Within isotropic Eliashberg theory in PBEsol, hafnium indium carbide MAX phase (space group P6_3/mmc) is found to have a T_c (isotropic Migdal–Eliashberg) of 0.0 K.
Within an independent-particle absorption spectrum (r2SCAN+rVV10, shifted to HSE06's gap), Cl2NbS2 (space group C2/m) is found to have a refractive-index anisotropy at 589 nm of 0.331, a n(589 nm) of 2.58 and a calculated absorption onset offset E_onset − E_g of 0.48 eV.
Within PBE, Al2Ba (space group P6/mmm) is found to have a formation energy per atom of -0.20 eV/atom.
Within optB88-vdW, a sheet of HfSSe (space group P2/m) (3 layers) is found to have an energy of cleavage of 0.42 J/m^2.
CrN (chromium(III) nitride) (space group P-6m2) (strained +1.12% in shear between [1-100] and [11-20]) was studied in rev-vdW-DF2, where its calculated electronic band gap equals 0.00 eV.
Within PBEsol, LaPtAu (space group Pnma) is found to have a D_calc of 13.51 g/cm3 and a density of states at the Fermi level of 0.40 per eV per atom.
OsAl (space group Pm-3m) was studied in LDA, where its calculated electronic band gap equals 0.00 eV. Experimentally, it has a band gap of 0 eV (a metal, no gap).
Within PBE+D3(BJ), rock-salt BaS (space group Fm-3m) (remark: without LO-TO splitting) is found to have a highest optical phonon frequency at Γ of 152 1/cm. Experimentally, it has a highest zone-centre phonon of 150 cm⁻¹ (infrared reflection TO mode).
Within PBE, a nanosheet of SSeZr is found to have a calculated E_g (direct) of 0.661 eV.
Within r2SCAN+U, BaCoSi2O6 (space group C2/c) is found to have a formation energy per atom of -2.84 eV/atom.
Al (aluminium) (+1% biaxial strain in (110), no Poisson relaxation) was studied in PBE+D3(BJ), where its mean density of states in a window of roughly ±0.2 eV centred on E_F equals 0.401 states/eV per atom, its Fermi velocity averaged over the Fermi surface equals 14.35 10⁵ m/s, its unscreened plasma energy averaged over polarisation directions equals 12.39 eV, its direction-averaged ρλ equals 5.081 10⁻¹⁶ Ω m², its energy difference ΔE with respect to the unstrained lattice equals 1.813 meV/atom and its avg. in-plane stress (+ = tension) equals 1.891 GPa. When unstrained Al (Fm-3m) is measured, the product of resistivity and mean free path is 7.6 10⁻¹⁶ Ω m² (single crystal, by Fuchs' model, residual resistivity against thickness). When unstrained Al (fcc, Fm-3m) is measured, the plasma energy is 14.75 eV (optical).
Within r2SCAN, LuBe2F7 (space group C2/m) is found to have a volume of 19.7 Å^3/atom.
AlNaS4Si (space group I-4) was studied in PBE, where its D_calc equals 2.09 g/cm3 and its cohesion energy equals 4.03 eV/atom.
Within PBEsol, cubic BAs (space group F-43m) (-2.25% uniaxial strain along [110], other dimensions held) is found to have an energy difference ΔE with respect to the unstrained lattice of 7.375 meV/atom and a uniaxial stress σ (positive in tension) of -7.806 GPa.
NaLiTe (space group Pnma) was studied in r2SCAN, where its volume equals 24.5 Å^3/atom. When it is measured, the volume is 25.07 Å³/atom (diffraction).
Zn2SSe (space group P3m1) was studied in PET-OMAD-S (machine-learned potential), where its formation energy per atom equals -0.74 eV/atom.